[r2SCAN+U] Sr3Nb2MoO9 (P-3m1): G = 86.5 GPa, Young's modulus = 223 GPa, Poisson's ratio = 0.29, theoretical density = 5.76 g/cm3, K = 177 GPa, universal anisotropy = 0.64
[r²SCAN] MoPt₂Cu (P4/mmm, No. 123): G = 115 GPa, Young's modulus = 298 GPa, Poisson's ratio = 0.30, theoretical density = 16 g/cm3, K = 245 GPa, universal anisotropy = 0.43
[r2SCAN+rVV10] C₉H₁₄Br₅Cu₂N (P1̄, No. 2): G = 5.2 GPa, Young's modulus = 13.7 GPa, Poisson's ratio = 0.32, theoretical density = 2.75 g/cm3, K = 12.4 GPa, universal anisotropy = 1.3
[r²SCAN] Y2Pt3Si (R-3m): G = 78.1 GPa, Young's modulus = 202 GPa, Poisson's ratio = 0.30, theoretical density = 12.2 g/cm3, K = 165 GPa, universal anisotropy = 0.50
[r2SCAN+rVV10] C₁₀H₁₂La₂O₁₆ (P2₁/c, No. 14): G = 19.0 GPa, Young's modulus = 49.4 GPa, Poisson's ratio = 0.30, theoretical density = 2.79 g/cm3, K = 40.5 GPa, universal anisotropy = 0.84
[r²SCAN] SrY₂Ag (P4mm, No. 99): G = 20.1 GPa, Young's modulus = 50.6 GPa, Poisson's ratio = 0.26, theoretical density = 4.76 g/cm3, K = 35.1 GPa, universal anisotropy = 0.17
[r2SCAN+rVV10] beta-Na₂U₂O₇: G = 41 GPa, Young's modulus = 104 GPa
[r²SCAN] V₃MnFe₂ (P4/mmm, No. 123): G = 96.5 GPa, Young's modulus = 226 GPa, Poisson's ratio = 0.17, theoretical density = 6.73 g/cm3, K = 115 GPa, universal anisotropy = 0.01
[r²SCAN] Sr₂Pt₄ZnGe₃ (P4̄m2, No. 115): G = 19.6 GPa, Young's modulus = 55.5 GPa, Poisson's ratio = 0.42, theoretical density = 10.5 g/cm3, K = 110 GPa, universal anisotropy = 6.0
[r²SCAN] Na₂₃Ag(CN₂)₁₂ (Cm, No. 8): G = 22 GPa, Young's modulus = 58 GPa
[r²SCAN] BaCa₂ (Immm, No. 71): G = 6.8 GPa, Young's modulus = 17.4 GPa, Poisson's ratio = 0.28, theoretical density = 2.40 g/cm3, K = 13.0 GPa, universal anisotropy = 4.3
[r²SCAN] GdFeO3-type SrRuO₃: G = 77.3 GPa [expt.: shear modulus = 60.1 GPa (sound velocities)]
[r2SCAN+rVV10] Cs₄P₂Se₉ (C2/c, No. 15): G = 6.8 GPa, Young's modulus = 17.7 GPa, Poisson's ratio = 0.30, theoretical density = 4.17 g/cm3, K = 14.5 GPa, universal anisotropy = 1.1
[r²SCAN] Sc₂HfZr₄ (R3m, No. 160): G = 43.9 GPa, Young's modulus = 112 GPa, Poisson's ratio = 0.28, theoretical density = 6.36 g/cm3, K = 82.9 GPa, universal anisotropy = 0.07
[r²SCAN] ThCr2Si2-type PrNi₂As₂: G = 54.4 GPa, Young's modulus = 140 GPa, Poisson's ratio = 0.29, theoretical density = 8.03 g/cm3, K = 109 GPa, universal anisotropy = 0.64
[r2SCAN+U] Er₂Mn₂O₇ pyrochlore: G = 126 GPa, Young's modulus = 317 GPa
[r²SCAN] CsCl-type RuSi (Pm-3m): G = 119 GPa, Young's modulus = 313 GPa, Poisson's ratio = 0.31, theoretical density = 8.67 g/cm3, K = 281 GPa, universal anisotropy = 1.0 [expt.: density = 8.5 g/cm³ (β, B2)]
[r²SCAN] SrMgAgIn₂ (Imm2, No. 44): G = 18.1 GPa, Young's modulus = 48.0 GPa, Poisson's ratio = 0.33, theoretical density = 5.66 g/cm3, K = 46.0 GPa, universal anisotropy = 0.89
[r²SCAN] MgZn₂As₂ (P3̄m1, No. 164): G = 36 GPa, Young's modulus = 92 GPa
[r²SCAN] Ca₂Mg₅Si₈O₂₂F₂ (C2/m, No. 12): G = 60.4 GPa, Young's modulus = 147 GPa, Poisson's ratio = 0.22, theoretical density = 3.01 g/cm3, K = 82.7 GPa, universal anisotropy = 0.60 [expt.: density = 3.018 g/cm³ (fluor-tremolite, 293 K, X-ray)]
[r²SCAN] Bi₂MgTiO₆ (P2₁/c, No. 14): G = 77 GPa, Young's modulus = 199 GPa
[r²SCAN] Hf₃CuC (Cmcm, No. 63): G = 86.7 GPa, Young's modulus = 220 GPa, Poisson's ratio = 0.27, theoretical density = 12.4 g/cm3, K = 157 GPa, universal anisotropy = 0.17
[r2SCAN+U+rVV10] MgNi₄O₈ (R3̄m, No. 166): G = 75 GPa, Young's modulus = 188 GPa
[r²SCAN] Mg₅In₂Sn (Immm, No. 71): G = 23.5 GPa, Young's modulus = 60.6 GPa, Poisson's ratio = 0.29, theoretical density = 4.33 g/cm3, K = 47.6 GPa, universal anisotropy = 0.09